How well do first-principles methods describe AlB2-type MgB2 (P6/mmm)?

Superconducting temperature
- calculated, anisotropic Eliashberg theory in PBEsol: 26.4 K
- calculated, isotropic Eliashberg theory in PBEsol: 9.5 K
- calculated, anisotropic Eliashberg theory in r²SCAN: 38.6 K
- calculated, r²SCAN, by McMillan's formula: 16 K
- calculated, isotropic Eliashberg theory in r²SCAN: 15.3 K
- calculated, r²SCAN, by Allen and Dynes formula: 17 K
- calculated, r2SCAN meta-GGA: 15 K
- experiment: 39 K (by resistivity and magnetic susceptibility, on a polycrystal)
- experiment: 40 K (AlB2 type, approximate)

Density
- calculated, r2SCAN meta-GGA: 2.662 g/cm³
- calculated, DFT (PBEsol): 2.681 g/cm³
- calculated, r²SCAN+rVV10: 2.67 g/cm³
- calculated, revTPSS: 2.67 g/cm³
- calculated, DFT (PBE): 2.646 g/cm³
- calculated, DFT-LDA: 2.753 g/cm³
- experiment: 2.57 g/cm³
- experiment: 2.62 g/cm³ (X-ray density)
- experiment: 2.6 g/cm³

Band gap
- calculated, r²SCAN+SOC: 0.00 eV
- calculated, PBEsol+SOC: 0.00 eV
- calculated, LDA (VWN): 0.00 eV
- calculated, DFT-LDA: 0.00 eV
- calculated, vdW-DF3-opt2: 0.00 eV
- calculated, rev-vdW-DF2: 0.00 eV
- calculated, GW (G₀W₀@PBE): 0.00 eV
- calculated, DFT (PBEsol): 0.00 eV
- calculated, MGGAC: 0.00 eV
- calculated, r2SCAN meta-GGA: 0.00 eV
- calculated, TPSS: 0.00 eV
- calculated, HSE06 hybrid DFT: 0.00 eV
- calculated, SCAN: 0.00 eV
- calculated, DFT (PBE): 0.00 eV
- experiment: 0 eV (a metal, no gap)

Entropy at 300 K
- calculated, PET-OMAD-S (machine-learned potential): 33.48 J/(K mol MgB2)
- calculated, r2SCAN meta-GGA: 33.15 J/(K mol MgB2)
- calculated, DFT (PBEsol): 34.23 J/(K mol MgB2)
- calculated, DFT-LDA: 32.85 J/(K mol MgB2)
- experiment: 8.6 cal/(mol K) (standard entropy, 298 K)

Cohesive energy
- calculated, DFT (PBE): 4.8 eV/atom
- calculated, r2SCAN meta-GGA: 4.88 eV/atom
- calculated, r²SCAN+rVV10: 4.99 eV/atom
- calculated, RPA, on the r²SCAN structure: 4.36 eV/atom
- experiment: 323.3 kcal/mol, or 4.673 eV per atom (derived from formation enthalpy at 298 K)

Poisson's ratio
- calculated, HSE06 hybrid DFT: 0.177
- calculated, rev-vdW-DF2: 0.183
- calculated, RPBE: 0.182
- calculated, B3LYP: 0.182
- calculated, DFT-LDA: 0.181
- calculated, MS2: 0.183
- calculated, DFT (PBEsol): 0.179
- calculated, DFT (PBE): 0.184
- calculated, PET-OMAD-S (machine-learned potential): 0.185
- calculated, SCAN: 0.18
- calculated, r2SCAN meta-GGA: 0.173
- calculated, BEEF-vdW: 0.182
- calculated, PBE+D3: 0.176
- calculated, revPBE+D3: 0.166
- experiment: 0.183 (ceramic, resonant ultrasound spectroscopy)